wurtzite aluminum nitride by mBJ → hole mass (harmonic mean over directions) 0.748 m_e
WSeTe (space group P6<sub>3</sub>mc, no. 186), neutral Te-on-Se antisite, 24-atom supercell by r2SCAN+D3(BJ) → mean outward shift of the defect site's first shell of neighbours 0.054 Å, largest shift of a host atom 0.054 Å
K<sub>2</sub>Be<sub>2</sub>TeS<sub>4</sub> (space group Cccm, no. 66) by r2SCAN+rVV10 → magnetic moment 0.00 μB/atom
Mg<sub>3</sub>Ni<sub>5</sub>Ga<sub>2</sub>H<sub>3</sub> (space group Amm2, no. 38) by r²SCAN → magnetic moment 0.00 μB/atom
Mg<sub>3</sub>Au (space group P6<sub>3</sub>/mmc, no. 194) by r²SCAN → volume 20.0 Å³/atom [experiment: volume = 19.72 Å³/atom (diffraction)]
iridium monoboride (IrB) (space group P-6m2, no. 187) by r²SCAN → formation energy -0.21 eV/atom
VPO<sub>3</sub>, 2D sheet, bilayer, 180° twist, O on top of O by PBE (remark: doubtful: it includes the strain energy of another functional's geometry) → binding energy of the two layers -1.324 J/m²
NbPb<sub>2</sub>CGe<sub>2</sub> (space group P3m1, no. 156) by PBEsol → theoretical band gap 0.00 eV
RuOs<sub>2</sub>Ir (space group P-6m2, no. 187) by r²SCAN → magnetic moment 0.00 μB/atom
NbVInC (space group P-3m1, no. 164) by r²SCAN → volume 14.6 Å³/atom
MoSeTe (space group P-3m1, no. 164), 2D sheet, layer count 4 by PET-MAD-S 1.6+D3(BJ) (machine-learned potential) → cleavage energy 0.47 J/m2
GaAs with C doping at a level of 10^17.3 cm⁻³ (growth conditions: 600 °C, anion share 0) by VASP (PBEsol with hybrid band edges) → log10 of the holes per cm³ 17.27, acceptor level 0.0205 eV, log10 of the compensating charge per cm³ 12.57, supersaturation 0.946 eV
GaAlSb2 (space group I-42d) by HSE06@PBE → theoretical smallest direct gap 1.430 eV
LiSn<sub>2</sub> (space group I4<sub>1</sub>/amd, no. 141) by r²SCAN → share of sunlight that a flat surface absorbs 21 %, plasmonic quality −ε1/ε2 at 250 nm 1.80, reflectance at 250 nm 71 %, transmittance of daylight through a film 10 nm thick 17 %
zinc-blende Si<sub>0.5</sub>Ge<sub>0.5</sub> by PET-OMat-S (machine-learned potential) (remark: without LO-TO splitting) → highest zone-center phonon 398 cm-1 [experiment: Si0.5Ge0.5 (diamond-type random alloy, Fd-3m): highest zone-centre phonon = 490 cm⁻¹ (film, 300 K, Raman scattering)]
SrInCl<sub>3</sub> (space group Cmc2<sub>1</sub>, no. 36) by HSE06 → theoretical least direct gap 4.01 eV
TiRuAgAl (space group I-4m2, no. 119) by r²SCAN → resistivity times mean free path, ρλ (in the basal plane) 9.721 10⁻¹⁶ Ω m², resistivity times mean free path, ρλ (along c) 18.25 10⁻¹⁶ Ω m²
BaUWO7 (space group Cmcm) by r2SCAN+rVV10, harmonic → lowest optical phonon at Γ (negative if imaginary) by r2SCAN 51 cm⁻¹, highest phonon at Γ without the LO shift by r2SCAN 1003 cm⁻¹, lowest phonon among the waves that double the cell (negative if imaginary) by r2SCAN 8 cm⁻¹, most imaginary phonon (negative, or 0 if there is none) by r2SCAN 0 cm⁻¹, top of the phonon spectrum by r2SCAN 1025 cm⁻¹, mean phonon frequency by r2SCAN 335 cm⁻¹
alpha-tin by AM05 → density of states within about 0.2 eV of the Fermi level 0.065 states/eV per atom
aluminium arsenate (AlAsO<sub>4</sub>) (space group I-4, no. 82) by r²SCAN → density 2.80 g/cm³ [experiment: AlAsO4 (alarsite, P3121): density = 3.32 g/cm³]
SrHgS<sub>2</sub> (space group I4<sub>1</sub>/amd, no. 141) by r²SCAN → formation energy -1.25 eV/atom
ScGa<sub>2</sub>YN<sub>4</sub> (space group Cmmm, no. 65) by r²SCAN → volume 11.5 Å³/atom
La<sub>2</sub>PtGeI<sub>2</sub> (space group P3m1, no. 156) by r2SCAN+D4 → volume 32.7 Å³/atom
Li<sub>2</sub>Ba (space group Fd-3m, no. 227) by r²SCAN → magnetic moment 0.00 μB/atom
MoTaW2 (space group P4/mmm) by EAM (force field) → shear modulus (Hill average) 122.8 GPa, Young's modulus (Hill average) 319.2 GPa, elastic constant C11 434.2 GPa, elastic constant C12 177.7 GPa, elastic constant C13 188.3 GPa, elastic constant C33 408.5 GPa
NaPd2Sb (space group Fm-3m) by r²SCAN → density 8.56 g/cm³, cohesive energy 3.36 eV/atom, states at Fermi level 0.42 per eV per atom
Mg<sub>4</sub>Ni<sub>2</sub>U<sub>2</sub>O<sub>11</sub> (space group I4/mmm, no. 139) by r2SCAN+U → density 6.07 g/cm³
diamond (carbon), (111) surface, H-capped slab of thickness 4.1 Å by rev-vdW-DF2 → surface electron affinity 1.59 eV
Sc2InN3 (space group I4/mmm) by r2SCAN+rVV10 → theoretical smallest direct gap 0.940 eV
rhombohedral potassium niobium oxide (space group R3m, no. 160) by PBEsol (remark: doubtful) → hole mass (harmonic mean over directions) 1.560 m_e
H<sub>3</sub>OF (space group Pnma, no. 62) by HSE06@PBE → theoretical band gap 9.04 eV
MgZn3O4 (space group Pm-3m) by SCAN → energy of mixing from MgO and ZnO in the Fm-3m structure -4.341 meV/atom